Simulation summary

At the PET-MAD-S 1.6 (machine-learned potential) level, InB3AsSb3 (space group P3m1) (remark: without LO-TO splitting) shows a maximum zone-center phonon frequency (no LO-TO splitting) of 642 1/cm. At the PET-OMAD-S (machine-learned potential) level, Cu4 Pd1 Sb1 (space group #216) (remark: without LO-TO splitting) shows a maximum zone-center phonon frequency (no LO-TO splitting) of 328 1/cm. According to r2SCAN meta-GGA, Ti2Cu7 (space group Fmmm) (remark: without LO-TO splitting) has a maximum zone-center phonon frequency (no LO-TO splitting) of 389 1/cm. According to r²SCAN+U, B2 Ni1 O6 Sn1 (space group #148) (remark: without LO-TO splitting) has a maximum zone-center phonon frequency (no LO-TO splitting) of 1248 1/cm. At the r²SCAN+rVV10 level, ordered Cs₀.₅Li₀.₅Br (space group #129) (remark: without LO-TO splitting) shows a maximum zone-center phonon frequency (no LO-TO splitting) of 359 1/cm. According to MACE-MPA-0 (machine-learned potential), Mg1 O6 Si1 Y2 (space group #87) (remark: without LO-TO splitting) has a maximum zone-center phonon frequency (no LO-TO splitting) of 756 1/cm. At the r2SCAN meta-GGA level, Cd1 O1 (space group #225) (remark: without LO-TO splitting) shows a maximum zone-center phonon frequency (no LO-TO splitting) of 264 1/cm. In experiments on it, the highest zone-centre phonon is 262 cm⁻¹ (rocksalt, infrared measurements). At the HSE12s level, rhombohedral Bi (space group #166) (under uniaxial strain of +1.5% in the [1-100] direction) (remark: without LO-TO splitting) shows a maximum zone-center phonon frequency (no LO-TO splitting) of 115 1/cm. Measurements on unstrained Bi (rhombohedral, R-3m) find a highest zone-centre phonon of 100 cm⁻¹ (inelastic neutron scattering).